DFT results

yttrium aluminum germanide YAlGe [P6̄2m] by r2SCAN → volume 20 Å³/atom; vs measured: YAlGe (Cmcm): volume = 20.31 Å³/atom (diffraction)
hafnium tin sulfide HfSnS₄ [P3m1] by HSE06+D3 → volume 23 Å³/atom
rock salt ytterbium(II) sulfide by LDA → volume 20 Å³/atom; vs measured: volume = 22.87 Å³/atom (diffraction)
LaSc [Cmcm] by r2SCAN → volume 32 Å³/atom
BaSrCa2N8 [P2] by PBEsol → volume 14 Å³/atom
VRe₈ intermetallic [I4/mmm] by PET-OMAD-S (machine-learned potential) → volume 14 Å³/atom
ordered TiS₀.₅Se₁.₅ [Pm] by r²SCAN+rVV10 → volume 21 Å³/atom
magnesium calcium sulfide MgCa₂S₃ [Immm] by LDA → volume 20 Å³/atom
niobium nickel platinum germanide Nb₂NiPtGe₂ [Pmc2₁], 1/1 SL by r2SCAN → volume 15 Å³/atom
CrMn2As3 [P2/m] by r2SCAN → volume 17 Å³/atom
Ba₁₂Pt₅Ag intermetallic [C2/m] by r²SCAN+rVV10 → volume 45 Å³/atom
titanium silicide Ti₅Si [R32] by PBEsol → volume 16 Å³/atom
thallium silver protactinium selenide Tl₃Ag₂PaSe₆ [C2/m] by r²SCAN+rVV10 → volume 27 Å³/atom
sodium thallium tantalum selenide Na₂TlTaSe₄ [I4̄2m] by TM → volume 27 Å³/atom
Ni₂AuZn intermetallic [P4/mmm], P = 7.5 GPa by PBEsol → volume 12 Å³/atom
Ruddlesden-Popper dibarium stannate [I4/mmm], under uniaxial strain of +1.5% in the [100] direction by PBEsol → volume 16 Å³/atom; vs measured: unstrained Ba2SnO4 (I4/mmm): volume = 16.17 Å³/atom (diffraction)